DFT results

- Mn8Ge (I4/mmm), no spin: r²SCAN cell volume per atom 10.8 Å^3/atom
- zinc-blende BP (F-43m): HSE06+D3 cell volume per atom 11.3 Å^3/atom; vs experiment: volume = 11.77 Å³/atom (diffraction)
- Na₂LiTaO₄ (Cm): SevenNet-l3i5 (machine-learned potential) cell volume per atom 11.8 Å^3/atom
- PdAu₂Ge₄ (P2/m): r²SCAN cell volume per atom 19.8 Å^3/atom
- SrVO₃ (P4/mbm): r²SCAN+U cell volume per atom 11.5 Å^3/atom; vs experiment: SrVO3 (Pm-3m): volume = 11.33 Å³/atom (diffraction)
- Rb2Zr2Nb5O10 (I4/mmm): r²SCAN cell volume per atom 15.0 Å^3/atom
- Mg₂Pt₄AlGa₃ (Fmm2): r²SCAN cell volume per atom 16.7 Å^3/atom
- NbFe₃ (P6₃/mmc): r²SCAN cell volume per atom 13.3 Å^3/atom
- ZrRhPtIn (I4̄m2): LDA cell volume per atom 16.6 Å^3/atom
- La₂ScRh₄P₃ (P4̄m2): r²SCAN cell volume per atom 17.7 Å^3/atom
- K₂CdGeSe₃S (Cmc2₁): HSE cell volume per atom 27.6 Å^3/atom
- V₄Pt (R3̄m): GGA-PBEsol cell volume per atom 13.2 Å^3/atom